Laboratory data

formula & method & cell volume V \\
\hline
Ba4Si20Au3 (Pm-3n, 54 atoms per cell, diffraction) & experiment & 1132 Å³, or 20.96 Å³ per atom \\
C8H6O4S2W (P-1, 42 atoms per cell, 100 K, diffraction) & experiment & 571 Å³, or 13.60 Å³ per atom \\
GaCuS2 (I-42d, Z = 4, diffraction) & experiment & 299.5 Å³, or 18.72 Å³ per atom \\
SiC (R3m, hexagonal axes, Z = 111, diffraction) & experiment & 2293 Å³, or 10.33 Å³ per atom \\